the La-In compound La₂In₃ (Fdd2) was studied in r²SCAN, where its Bader volume averaged over La sites equals 26.6 Å3 and its Bader volume averaged over In sites equals 32.1 Å3.
Within r²SCAN, the (100) surface of Cs2MgS2 (Ibam) is found to have a surface energy γ of 0.24 J/m2.
Within r²SCAN, the (10-10) surface plane of Ta-Ni-Al compound Ta₂NiAl₃ (P6₃/mmc) (13.2 Å thick film) is found to have a calculated band gap of 0.00 eV.
zirconium selenide (ZrSe₂) (R-3m) (P = 1 GPa) was studied in rev-vdW-DF2 (remark: doubtful: the gap is so narrow that the bands may be crossed or inverted), where its calculated lowest direct bandgap equals 0.995 eV. In the lab, ZrSe2 (P-3m1) at ambient pressure shows a smallest direct gap of 1.61 eV.
Within r²SCAN, RbTaP₂O₈ (C2/m) is found to have a DOS effective mass md* of the conduction band of 2.4 m_e, a conduction-band effective DOS at 300 K of 9.3e+19 cm^-3, a splitting between the lowest and second-lowest conduction bands of 0.16 eV, a valence-band hole effective mass of 4.3 m_e, a hole density-of-states effective mass of 5.8 m_e and an effective density of states for holes at T = 300 K of 3.5e+20 cm^-3.
Within r²SCAN+rVV10, C₃₂H₂₄N₂O₈Rh₂ (C2/m) is found to have a ΔE(VB1–VB2) of 0.00 eV.
Within HISS, Eu₂H₃Cl (P-3m1) is found to have a calculated band gap of 1.81 eV.
Within r²SCAN, Mg3Ni2Ge3 (Cmcm) is found to have an electronic DOS at the Fermi energy of 0.34 per eV per atom.